Simulation summary

DFT-HSE06 predicts that KLiUBr6 in P-31c has a calculated smallest valence-to-conduction band separation at the same k-point of 3.14 eV. DFT-HSE06 predicts that HfAg2Br6 in R-3, rhombohedral has a calculated smallest valence-to-conduction band separation at the same k-point of 3.74 eV, a bandgap calculated with spin–orbit coupling (SOC) of 3.47 eV and a calculated min. direct gap (incl. SOC) of 3.70 eV. DFT-HSE06 predicts that InK2As2 in C2/m, monoclinic has a calculated smallest valence-to-conduction band separation at the same k-point of 0.12 eV, a bandgap calculated with spin–orbit coupling (SOC) of 0.11 eV and a calculated min. direct gap (incl. SOC) of 0.13 eV. DFT-HSE06 gives Al3EuPb2O8 in Pn-3m, cubic a calculated smallest valence-to-conduction band separation at the same k-point of 2.74 eV. DFT-HSE06 predicts that Ti2CaO5 in Pmmn, orthorhombic has a calculated smallest valence-to-conduction band separation at the same k-point of 4.83 eV and a bandgap calculated with spin–orbit coupling (SOC) of 4.83 eV. DFT-HSE06 predicts that scandium sesquitelluride in R-3m, rhombohedral has a calculated smallest valence-to-conduction band separation at the same k-point of 1.91 eV, a bandgap calculated with spin–orbit coupling (SOC) of 0.77 eV and a calculated min. direct gap (incl. SOC) of 1.57 eV. DFT-HSE06 gives Cs3P3O2F16 in P-1, triclinic a calculated smallest valence-to-conduction band separation at the same k-point of 6.62 eV. DFT-HSE06 gives C12H12Br6N6Re in P-1, triclinic a calculated smallest valence-to-conduction band separation at the same k-point of 2.98 eV. DFT-HSE06 predicts that LiBaN in P42/mmc has a calculated smallest valence-to-conduction band separation at the same k-point of 0.52 eV and a bandgap calculated with spin–orbit coupling (SOC) of 0.30 eV. In the lab, ZnGeN2 (Pna21) shows a band gap of 3.3 eV (orthorhombic, direct) and a band gap of 3.4 eV (photoluminescence). GW (G0W0@r²SCAN) predicts that β-NaFeO2-type zinc germanium dinitride has a calculated smallest valence-to-conduction band separation at the same k-point of 3.45 eV, a Z_VBM of 0.78, a Z_CBM of 0.82, a bandgap calculated with spin–orbit coupling (SOC) of 3.45 eV and a calculated min. direct gap (incl. SOC) of 3.45 eV. DFT-HSE06 gives VSn2CsBr8 in P-1, triclinic a calculated smallest valence-to-conduction band separation at the same k-point of 2.02 eV and a bandgap calculated with spin–orbit coupling (SOC) of 1.84 eV. In the lab, Te2O5 (P21) shows a density of 5.69 g/cm³. DFT-HSE06 predicts that tellurium pentoxide in P2_1, monoclinic has a calculated smallest valence-to-conduction band separation at the same k-point of 3.36 eV, a density of 5.51 g cm⁻³ and a formation energy ΔE_cp relative to the most competing phases of -13 meV per atom. DFT-HSE06 gives RbGeI2Br in Cm, monoclinic a calculated smallest valence-to-conduction band separation at the same k-point of 0.96 eV, a bandgap calculated with spin–orbit coupling (SOC) of 0.87 eV and a calculated min. direct gap (incl. SOC) of 0.87 eV. DFT-HSE06 predicts that glaserite-type V2ScK3O8 has a calculated smallest valence-to-conduction band separation at the same k-point of 4.80 eV and a bandgap calculated with spin–orbit coupling (SOC) of 4.71 eV. DFT-HSE06 gives SnCdAsP in I2_12_12_1, orthorhombic a calculated smallest valence-to-conduction band separation at the same k-point of 0.75 eV and a bandgap calculated with spin–orbit coupling (SOC) of 0.69 eV. DFT-r2SCAN gives HoDy2Li3Se6 in C2/m, monoclinic (remark: 4f levels left out) a calculated smallest valence-to-conduction band separation at the same k-point of 2.53 eV. DFT-HSE06 predicts that V2Fe2O7 in C2/m, monoclinic has a calculated smallest valence-to-conduction band separation at the same k-point of 1.39 eV. r²SCAN+U+rVV10 predicts that FeF2·2H2O in C2/m, monoclinic has a calculated smallest valence-to-conduction band separation at the same k-point of 3.13 eV. Experiment gives CdZn3O4 (alloy, P63mc) a band gap of 2.46 eV (film, near-band-edge luminescence). DFT-HSE06 predicts that CdZn3O4 in P-43m has a calculated smallest valence-to-conduction band separation at the same k-point of 1.91 eV. When BaZnOS (orthorhombic) is measured, the band gap is 3.9 eV. DFT-HSE06 predicts that barium zinc oxysulfide in Pca2_1, orthorhombic has a calculated smallest valence-to-conduction band separation at the same k-point of 3.06 eV and a bandgap calculated with spin–orbit coupling (SOC) of 3.03 eV. DFT-HSE06 predicts that Fr2NaGa3F12 in R-3m has a calculated smallest valence-to-conduction band separation at the same k-point of 7.94 eV, a bandgap calculated with spin–orbit coupling (SOC) of 7.74 eV and a calculated min. direct gap (incl. SOC) of 7.79 eV. DFT-HSE06 predicts that Co2Ba4S4I5 in I4/m, tetragonal has a calculated smallest valence-to-conduction band separation at the same k-point of 1.98 eV. DFT-HSE06 gives Na2LiMnCO7P in P2_1/m, monoclinic a calculated smallest valence-to-conduction band separation at the same k-point of 5.26 eV. DFT-HSE06 gives Cs2UBr5Cl in I4mm a calculated smallest valence-to-conduction band separation at the same k-point of 3.12 eV.